Simulation summary

PBE+SOC gives bcc elemental rubidium (P = 1.5 GPa) a density of states within about 0.2 eV of the Fermi energy of 0.889 states/eV per atom and a Fermi velocity averaged over the Fermi surface of 6.579 10⁵ m/s. r2SCAN+rVV10 predicts that Sc2ZrAs2Se2 (R-3m, No. 166) has a crystallographic density Dx of 5.08 g/cm³, a formation energy ΔEcp relative to the most competing phases of 88 meV atom⁻¹, an atomization energy per atom of 5.27 eV atom⁻¹ and a Fermi-level density of states of 0.17 per eV per atom. r2SCAN+rVV10 gives MAX-phase Zr2GaC a theoretical VBM–CBM gap of 0.00 eV. PBE+D3(BJ) predicts that a 2D form of bulk Janus 3R-MoSSe (4 ML) has a cleavage energy Ecl of 0.64 J/m2. r²SCAN gives Sr2AsF (Pmmn, No. 59) a volume of 26.8 A^3/atom. Experiment gives AlTaO4 (C2/m) a thermal conductivity of 3.9 W/(m K) (polycrystal, 94.5% dense, 298 K, laser flash with DSC heat capacity). Boltzmann equation in r2SCAN predicts that AlTaO4 (aluminum orthotantalate) (P2/c, No. 13) (temperature: 300, grain: 20) has an average lattice thermal conductivity at room temperature from the Boltzmann transport equation with r2SCAN of 11.47 W m-1 K-1 and a lattice thermal conductivity κL at room temperature with 20 nm grains (r2SCAN) of 4.6 W m-1 K-1. Experimentally, unstrained Sn3N4 (γ, spinel, Fd-3m) has a band gap of 1.6 eV (direct, approximate). r²SCAN gives β-Sn3N4 (P63/m) (-0.75% uniaxial strain along [0001]) a theoretical direct gap Eg,dir of 0.538 eV. r2SCAN+D4 predicts that ordered WSe1.5S0.5 (P-6m2, No. 187) has a formation energy of -0.68 eV atom⁻¹. r²SCAN predicts that Fe(CN)2 (P4_2/mnm, No. 136) has a volume of 11.7 A^3/atom. r²SCAN predicts that Li2PbO3 (C2/c) has a crystallographic density Dx of 6.98 g/cm³, a formation energy ΔEcp relative to the most competing phases of -36 meV atom⁻¹ and an atomization energy per atom of 4.00 eV atom⁻¹. DD-r2SCANH with spin-orbit coupling gives rubidium sulfide (RbS3) (C2, No. 5) a bandgap difference (lowest direct − fundamental, DD-r2SCANH) of 0.07 eV. When As2Te3 (C2/m) is measured, the formation enthalpy is -37.656 kJ/mol (298.15 K). rev-vdW-DF2 predicts that As2Te3 (diarsenic tritelluride) (R3c, No. 161) has a formation energy of 0.09 eV atom⁻¹. GGA-PBE gives the Na-Hg compound Na5Hg3 (I4/mcm, No. 140) a crystallographic density Dx of 5.05 g/cm³, a formation energy ΔEcp relative to the most competing phases of 9 meV atom⁻¹, an atomization energy per atom of 0.95 eV atom⁻¹ and a Fermi-level density of states of 0.47 per eV per atom. GGA-PBEsol predicts that Ga2YN3 (I-4m2) has a crystallographic density Dx of 5.606 g/cm³, an average distance from each atom to its closest neighbor of 2.022 Å, an a-axis lattice constant of 3.360 Å, a length of lattice vector c of 14.19 Å and a ⟨d⟩ from the Y site to its 4 NNs of 2.204 Å. r²SCAN predicts that K4B3N3 (P321, No. 150) has a ratio of the second-largest to the largest principal plasma energy of 1. PBE+D3(BJ) predicts that a 2D form of HfS3 (hafnium trisulphide) (P2_1/m, No. 11) (3 ML) has a cleavage energy Ecl of 0.42 J/m2. r2SCAN+rVV10 gives RbTaOCl4 (P2/c, No. 13) a volume of 24.3 A^3/atom. PET-OMat-S (machine-learned potential) gives tungsten molybdenum carbide (WMoC) (P3m1, No. 156) a formation energy of -0.08 eV atom⁻¹. r²SCAN predicts that Cr3O4 (trichromium tetroxide) (I4_1/amd, No. 141) has a largest site-resolved magnetic moment of 2.96 Bohr magnetons and a saturation magnetization of 0.00 T. SevenNet-0 (machine-learned potential) predicts that magnesium palladium oxide (MgPdO2) (R-3m, No. 166) has a formation energy of -1.31 eV atom⁻¹. PBE+D3(BJ) gives a sheet of SnGeBi4Se8 (Cm) (1 layer) a cleavage energy Ecl of 0.44 J/m2. As measured, SnO2 (rutile, P42/mnm) at ambient pressure has an electron mass of 0.24 m_e. GLLB-SC predicts that tetragonal rutile tin(IV) oxide (P = 3 GPa) has a conduction-band effective mass of 0.25 mₑ. Measurements on MgAl2O4 (Fd-3m) at ambient pressure find a thermal conductivity of 19 W/(m K) (295 K). GGA-PBEsol gives magnesium aluminium oxide spinel (Fd-3m, No. 227) (P = 1.5 GPa) a lowest zone-centre optic mode frequency (negative when imaginary) of 254.5 cm-1, an orientation-averaged phonon thermal conductivity at room temperature of 36.04 W m-1 K-1 and an isotopically pure lattice thermal conductivity κ_pure at room temperature, averaged over x, y and z of 36.48 W m-1 K-1. AM05 gives Heusler ScPd2Al (Fm-3m, No. 225) a density of states within about 0.2 eV of the Fermi energy of 0.477 states/eV per atom and a Fermi velocity averaged over the Fermi surface of 6.320 10⁵ m/s. r²SCAN gives the Lu-Au-Be compound LuAuBe4 (F-43m, No. 216) a formation energy of -0.03 eV atom⁻¹. r2SCAN+U predicts that norrishite (KLiMn2Si4O12) has a formation energy of -2.76 eV atom⁻¹. optB86b-vdW predicts that lead platinum iodide (PbPtI6) (P312, No. 149) has a formation energy of -0.25 eV atom⁻¹. r²SCAN gives palladium beryllium silicide (PdBeSi) (F-43m, No. 216) a volume of 14.2 A^3/atom. an independent-particle absorption spectrum (r2SCAN, shifted to HSE06's gap) predicts that InBO2 (R-3m, No. 166) has a birefringence at 589 nm of 1.439 and a theoretical energy of the absorption threshold above the fundamental gap of 0.00 eV. As measured, In0.5Al0.5N (alloy, wurtzite, P63mc) has an optical gap of 2.56 eV (film, sputtered on sapphire, degenerate n-type 10^20-10^21 cm-3, Burstein-Moss shifted). HSE03 gives ordered In0.5Al0.5N (P3m1, No. 156) a theoretical direct gap Eg,dir of 1.868 eV. r2SCAN+U+rVV10 gives K2AgFeCl6 (P21/c) a total magnetic moment per atom of 0.00 μ_B/atom. r2SCAN+rVV10 predicts that K3MnFeS4 (P212121) has a formation energy of -1.25 eV atom⁻¹.